- anatase TiO2: DFT (PBEsol) hole effective mass (harmonic mean over directions) 1.401 m_0; vs measured: hole mass = 0.8 m_e (anatase)
- Tl5YS4 [P2/m]: HSE06 hybrid DFT theoretical min. direct gap 1.65 eV
- CaH2 [Fm-3m]: revTPSS ΔE_f -0.7 eV atom⁻¹; vs measured: CaH2 (Pnma): formation enthalpy = -186.2 kJ/mol (298 K)
- CsSnP [P4/nmm]: RPBE+D3 hole effective mass (harmonic mean over directions) 1.482 m_0
- LiZrRuGe [F-43m]: r2SCAN meta-GGA total magnetic moment per atom 0.0 μ_B/atom
- B2 RuAl [Pm-3m]: DFT (PBE) theoretical band gap E_g 0.0 eV; vs measured: band gap = 0 eV (metallic, no gap)
- SCl3 [C2/m]: r2SCAN+D4 ΔE_f -0.2 eV atom⁻¹
- α-Sn [Fd-3m], biaxial ε_∥ = -0.5%, (001) plane: PET-OMAD-S (machine-learned potential) min. optical phonon freq. at Γ (imag. as negative) 183.3 cm⁻¹
- Li2LaNiO4 [I-42m]: r2SCAN+U total magnetic moment per atom 0.4 μ_B/atom
- BeSiO3 [Ama2]: r2SCAN meta-GGA ΔE_f -2.9 eV atom⁻¹
- Mo2N [P6_3/mmc]: DFT (PBEsol) cell volume per atom 12 Å³ per atom; vs measured: Mo2N (I41/amd): volume = 11.76 Å³/atom (diffraction)
- SrRe2O8 [P2_1/c]: r2SCAN, of the electrons alone, at long wavelengths real part of the refractive index 1.616, linear birefringence 0.017
- K3Ag3F13 [P1]: r2SCAN+rVV10 (remark: the magnetic order is undecided) highest magnetic moment on any atom 0.40 Bohr magnetons, magnetization 0.04 T, energetic preference for ferromagnetism over the lowest-lying alternative ordering 0.0 meV per magnetic atom
- InAlN2 [P3m1], +1.6% biaxial strain in the (0001) plane: GW (G0W0@PBE) theoretical smallest direct gap 1.903 eV; vs measured: Al0.5In0.5N (alloy, wurtzite, P63mc): optical gap = 2.56 eV (film, sputtered on sapphire, degenerate n-type 10^20-10^21 cm-3, Burstein-Moss shifted)
- NaLiUF8 [I-4]: r2SCAN+U volumetric mass density 4.81 g/cm3, energy relative to competing phases -6 meV/atom
- LaTeF [P6_3/mmc]: HSE06 hybrid DFT ΔE_f -3.0 eV atom⁻¹